Computed values

SnPdEu (No. 62) | r2SCAN | states at the Fermi level: 0.66 per eV per atom
Zn3Te2Se (No. 9), selenium interstitial (Se(i)), at the defect's most favorable μ limit | r²SCAN+rVV10 with HSE06 band edges | formation energy with Fermi level in mid gap: 2.57 eV
Co3PtZr2Si4 (No. 115) | MACE-MPA-0 (machine-learned potential) | volume: 14.2 Å³/atom
FeCo5S8 (No. 216) | r2SCAN | elastic constant (C11): 166 GPa | elastic constant (C12): 76.3 GPa | elastic constant (C44): 61.6 GPa
LiC2O2 (C2/m), C vacancy, site 4i at 0.36 0 0.33 | r²SCAN with HSE06 band edges (remark: further charges may be stable) | transition level above valence band (+1/0): 0.77 eV | transition level below conduction band (+1/0): 2.93 eV | transition level above valence band (0/-1): 2.85 eV | transition level below conduction band (0/-1): 0.85 eV
Mn3MgY4O12 (No. 2) | r²SCAN+U | energy above hull: 8 meV/atom | density: 5.50 g/cm³
Sr2SH2 (No. 164) | PBEsol | elastic Debye temperature: 350.8 K
BaSr2Ca3Mg6 (C2/m) | PBEsol | density of states within about 0.4 eV of the Fermi level: 0.870 states/eV per atom | shear modulus (Hill average): 12.50 GPa | Young's modulus (Hill average): 31.62 GPa | highest zone-centre vibration of the computed cell: 186.6 cm⁻¹ | energy of mixing from BaCaMg2 and SrCaMg2 in the P4/mmm structure: 1.849 meV/atom | Poisson's ratio (Hill average): 0.264
GaZn3AgS5 (No. 1), gallium vacancy (V(Ga)), lattice site 1a (0.01 0.19 0.6), growth environment most favourable for its incorporation | r²SCAN with HSE06 band edges (remark: further charges may be stable) | formation energy with Fermi level at valence band top (charge +2): 1.39 eV | formation energy with Fermi level at valence band top (charge +1): 1.54 eV | formation energy with Fermi level at valence band top (charge 0): 2.48 eV | formation energy with Fermi level at valence band top (charge -1): 3.37 eV | formation energy with Fermi level at valence band top (charge -2): 4.98 eV | formation energy with Fermi level at valence band top (charge -3): 6.81 eV
Cu8BaP4 (No. 87), (001) surface plane, top layer Cu8BaP4, then Cu8BaP4 | r2SCAN | surface energy: 0.96 J/m2
cubic indium phosphide (110)/chalcopyrite copper aluminum ditelluride (110) | r²SCAN+rVV10 (remark: this method missed its lab check) | conduction offset (film less substrate): -1.20 eV
HgCd7Te8 (F-43m), Te on Cd's site, site 24g at 0.0 0.25 0.25 | r²SCAN+rVV10 with HSE06 band edges (remark: further charges may be stable) | zero phonon line (electron capture at charge +1): 0.85 eV | relaxation energy (electron capture at charge +1): 0.32 eV | mean phonon energy (electron capture at charge +1): 14 meV | lower bound on the Huang Rhys factor (electron capture at charge +1): 23.1 | classical barrier to nonradiative capture (electron capture at charge +1): 0.21 eV | emission peak if radiative (electron capture at charge +1): 0.53 eV
HfGeO4 (No. 88) | r2SCAN (remark: doubtful) | hole mass (harmonic mean over directions): 1.439 m_e
Ti2Mg2SrO7 (No. 44), -1% [100] uniaxial strain | LDA | calculated smallest direct gap: 2.917 eV
BaS3 (No. 113), (101) surface plane, top layer S, then Ba, from the bulk band edges | r²SCAN+rVV10 | surface ionization energy: 4.68 eV
Ag2SrF8 (No. 97), electrons | r²SCAN with spin–orbit coupling | Seebeck coefficient at 600 K (doping 1e+18 per cm³): -799 μV/K | Seebeck coefficient at 600 K (doping 1e+19 per cm³): -601 μV/K | Seebeck coefficient at 600 K (doping 1e+20 per cm³): -403 μV/K | Seebeck coefficient at 600 K (doping 1e+21 per cm³): -206 μV/K
ferroelectric orthorhombic hafnium oxide (100) grown on rock-salt niobium nitride (100) | r²SCAN+rVV10 (remark: this method missed its lab check) | static permittivity of the film along the normal: 18.6
CuYCsBr5 (No. 15) | r²SCAN+rVV10 | calculated least direct gap: 2.23 eV
Li2NaRbS2 (No. 99) | PET-OMat-S (machine-learned potential) (remark: without LO-TO splitting) | highest zone-center phonon: 425 cm-1
demicheleite-(Br) (BiSBr) | r²SCAN+rVV10 | energy above hull: 0.0 meV/atom | cohesive energy: 3.02 eV/atom | density: 6.50 g/cm³ | formation energy with spin-orbit coupling: -0.551 eV/atom [measured: density = 6.83 g/cm³ (298 K, X-ray), formation enthalpy = -168 kJ/mol (at 298 K, from decomposition pressures)]
ZnCa2O3 (No. 36), iron atom occupying a zinc lattice site (Fe(Zn)) | HSE06 | transition level above valence band (+2/+1): 0.00 eV | transition level below conduction band (+2/+1): 4.07 eV | transition level above valence band (+1/0): 2.77 eV | transition level below conduction band (+1/0): 1.30 eV
BaV2O14H2Se4 (No. 14) | r²SCAN+U | elastic constant (C11): 108 GPa | elastic constant (C12): 21.5 GPa | elastic constant (C13): 31.2 GPa | elastic constant (C22): 56.4 GPa | elastic constant (C23): 22.7 GPa | elastic constant (C33): 121 GPa
Ta4BaO11 (No. 182) | HSE06 | calculated least direct gap: 5.13 eV | calculated band gap with spin-orbit coupling: 4.79 eV | calculated least direct gap with spin-orbit coupling: 4.97 eV
BaSi6 (No. 63), neutral silicon vacancy (V(Si)) (site 2 of 3), cell size N_atoms = 28 | r2SCAN | density of states within about 0.4 eV of the Fermi level: 0.237 states/eV per atom
Al9Co2Sc3 (No. 71) | r2SCAN | largest atomic moment: 0.72 μB | magnetisation: 0.00 T | size of the spin polarisation at Fermi level: 0.00 % | lead of parallel spins over the best other order: -11 meV per magnetic atom
ordered Ga0.5Al0.5Cl2 (No. 52) | r²SCAN+rVV10 | nearest neighbours (Al–Cl): 2.15 Å | nearest neighbours (Ga–Cl): 3.09 Å
Tl3SeI (No. 194) | r²SCAN with spin–orbit coupling | r2SCAN gap with the coupling: 1.13 eV
MgHf (No. 129) | r2SCAN | resistivity at 300 K: 16.5 μΩ cm
Pt2Cr (No. 63) | r2SCAN | lattice constant a: 3.767 Å | lattice constant b: 11.96 Å | lattice constant c: 3.966 Å | density: 16.43 g/cm³ | mean distance to the nearest neighbour: 2.670 Å
Cs2GeP4O13 (No. 2) | r2SCAN | elastic constant (C24): 1.6 GPa | elastic constant (C25): 2.6 GPa | elastic constant (C26): -11.6 GPa | elastic constant (C34): 4.7 GPa | elastic constant (C35): 0.9 GPa | elastic constant (C36): -0.6 GPa
PbGe5Si2 (Pmm2) | LDA (remark: doubtful: it includes the strain energy of another functional's geometry) | formation energy: 0.12 eV/atom
RhNi3Sc4 (No. 47) | r2SCAN | formation energy: -0.61 eV/atom